Calculated properties

DFT-HSE06 gives Rb2CuP (Cmcm) a calculated band gap E_g of 1.88 eV.
DFT-PBE gives a (111) surface slab of Co (about 10 Å thick) (remark: doubtful) a calculated band gap E_g of 0.00 eV.
PBE0@PBE gives B1 NaF a calculated band gap E_g of 9.27 eV. In the lab, it shows a band gap of 11.0 eV.
GW (G₀W₀@PBE) gives rock-salt BaSe (Fm-3m) a calculated band gap E_g of 3.07 eV. Measurements on BaSe (Fm-3m) find a band gap of 3.58 eV.
r2SCAN+rVV10 gives CsRuBr6 (R-3m) a calculated band gap E_g of 0.24 eV.
r2SCAN+D3(BJ) gives LiTi2O4 (0 1 0) (Imm2) (10.0 Å film) a calculated band gap E_g of 0.00 eV.
LAK gives CSi5N8 (I-4) a calculated band gap E_g of 3.13 eV.
DFT-HSE06 gives CdIBr (C2/m) a calculated band gap E_g of 3.44 eV.
DFT-HSE06 predicts that RbInP2S6 (P312) has a calculated band gap E_g of 2.89 eV.
WC gives La3Cd2Hg (P-3m1) a calculated band gap E_g of 0.00 eV.
r2SCAN+D4 predicts that Hg2TaOF5 (P-1) has a calculated band gap E_g of 3.41 eV.
HSEsol gives Cu2InGaO4 (R-3m) a calculated band gap E_g of 1.81 eV.